With r2SCAN, we obtain for the (101) facet of Sc2Pt3Si5 in Ibam a r2SCAN-calculated energy of nondissociative adsorption of CH4 of -0.14 eV.

Calculations on C14H18F2N6O6 in P-1 with r2SCAN+rVV10 yield a C24 of 5.1 GPa, a C25 of -5.5 GPa, a C26 of -6.8 GPa, a C34 of 8.4 GPa, a C35 of -7.0 GPa and a C36 of -10.9 GPa.

With r2SCAN, we obtain for Hf4ZnSnN2 in P-6m2 a bare plasma frequency ωpl of 3.74 eV, an RMS Fermi velocity of 5.58 ×10⁵ m/s, a figure of merit ρ0λ of 20.5 ×10⁻¹⁶ Ω m², a minimum plasma frequency of 1.82 eV, a largest principal plasma frequency of 4.39 eV and a ρ × λ (best axis) of 15.1 ×10⁻¹⁶ Ω m².

With r2SCAN+rVV10 with HSE06 band edges, we obtain for As_Al in K3Al2As3 in P2_1/m (remark: further charges may be stable) a ZPL (h⁺ capture at q = -2) of 1.16 eV, a relaxation energy for hole capture in charge state -2 of 0.24 eV, a luminescence peak if a centre of charge -2 captures a hole radiatively of 0.92 eV and a FWHM at 300 K of the luminescence from hole capture by a centre of charge -2 of 0.29 eV.

Experimentally, Al2TiO5 (Cmcm) has a formation enthalpy of -2625.5 kJ/mol (298 K). With r2SCAN, we obtain for beta-Al2TiO5 in Cmcm a ΔHf of -3.29 eV atom⁻¹.

Calculations on Gd3CuSnS7 in P63 with r2SCAN yield a Gd-site Vzz of -10.5 ×10²¹ V/m², an EFG asymmetry parameter η at the Gd site of 0.36, an abs(CQ) for Gd of 322 MHz, a highest Gd NQR frequency of 164 MHz, a Cu-site Vzz of 9.23 ×10²¹ V/m² and an EFG asymmetry parameter η at the Cu site of 0.00.

Measurements on GeO2 (P42/mnm) find an optical gap of 5.35 eV (rutile, direct-allowed transition). With B3LYP, we obtain for rutile GeO2 in P42/mnm a calculated smallest direct gap of 3.962 eV.

Calculations on a hexagonal LaCu2(0001)/cubic CeO2(111) stack with r2SCAN+rVV10 (remark: this method failed a lab check: work of separation) yield a W_sep of 1.97 J/m^2.

With HSE06 + spin-orbit coupling, we obtain for the interface of InxAl1−xN (x = 0.375) with GaN on GaN(10−10) a calculated bandgap of In0.375Al0.625N of 2.911 eV and a calculated bandgap of GaN of 3.222 eV.

With r2SCAN, we obtain for ErWO4Cl in C2/m (remark: 4f levels left out) a formation energy relative to the convex hull of 0.0 meV atom⁻¹, a ρ_calc of 6.30 g/cm3 and a ΔHf (incl. SOC) of -2.836 eV atom⁻¹.

Calculations on Li5NBr2 in Immm with r2SCAN yield a specific isochoric heat capacity cv at T = 298 K of 0.785 J/g·K.

With r2SCAN, we obtain for La_Ba in BaMg2 in P6_3/mmc (1 in 12) an a-axis length of 6.619 Å, a lattice parameter c of 10.51 Å, a ⟨d⟩ from the doped site to its 16 NNs of 3.826 Å and an atomic volume change ΔΩ/Ω0 of -1.589 %.

With HSE06, we obtain for WV3S6Te2 in P3m1 a calculated band-gap energy of 0.00 eV.

With r2SCAN, we obtain for Ba4PtTi2O10 in Cmce a Pugh ratio (K/G) of 2.10, a longitudinal sound velocity of 5.06 km/s, a transverse sound velocity of 2.73 km/s, a mean acoustic wave velocity of 3.05 km/s, a Debye temperature of 368 K and a minimum phonon thermal conductivity of 0.96 W m-1 K-1.

With r2SCAN+rVV10, we obtain for a film of Ni(001) on LaAlO3(11−20) (rhombohedral perovskite structure) (remark: this method failed a lab check: a work of adhesion's change between two substrates) a W_sep of 1.61 J/m^2, a Wad (capped at 2γ_metal) of 1.61 J/m^2 and a θc of 117 deg.

Calculations on Te substituting for Cu in 3R β-CuCNS in R3m (1 in 8) with r2SCAN+rVV10 yield a net spin magnetisation per cell of 1 μ_B.

Calculations on Mn2FeGe3 in Cmmm with r2SCAN yield a largest local moment of 2.44 μ_B, a μ0M of 0.81 T, an abs(P(EF)) of 6 % and an energy gain of the FM state over the most stable alternative spin configuration of 8 meV per magnetic atom.

As measured, CsCuHfSe3 (Cmcm) has a band gap of 1.2 eV (powder, diffuse reflectance). With r2SCAN, we obtain for CsCuHfSe3 in Cmcm a calculated direct gap Eg^dir of 0.64 eV.

With r2SCAN+rVV10 with HSE06 band edges, we obtain for Ni_In in In7AlAs8 in F-43m (site 4a at 0 0 0, in the growth that favours it most) a defect formation energy at mid-gap of 1.53 eV.

With r2SCAN+rVV10, we obtain for C8H16Au2N8Zn in C2/m a CBM effective mass of 0.46 m₀.

Calculations on TiV5Ru6 in Immm with r2SCAN yield a Ti-site Vzz of -0.18 ×10²¹ V/m², an EFG asymmetry parameter η at the Ti site of 0.56, an abs(CQ) for Ti of 1.10 MHz and a highest Ti NQR frequency of 0.227 MHz.

Calculations on La4ScZn5 in P4/mmm with r2SCAN yield a Zn 3d orbital occupancy per atom of 9.9 and a zinc 3d band centre (filled states only, Fermi level at zero) of -7.22 eV.

Calculations on cubic TaC(100)/trigonal Si3N4(10-10) with r2SCAN+rVV10 with HSE06 band edges (remark: this method failed a lab check: a barrier's change between two metals on one substrate) yield an n-type Schottky barrier of 3.44 eV and a p-type Schottky barrier of 2.71 eV.

Calculations on Cu2AlBSe4 in I-4 with r2SCAN yield a minimum optical phonon frequency ω_min at the Γ point (imaginary modes negative) of 69.25 1/cm, a κl,avg (300 K) of 5.035 W m-1 K-1, a κL perpendicular to c at 300 K of 4.776 W m-1 K-1, a phonon thermal conductivity along the c-axis at 300 K of 5.551 W m-1 K-1 and a directionally averaged lattice thermal conductivity at 300 K without isotope scattering of 5.118 W m-1 K-1.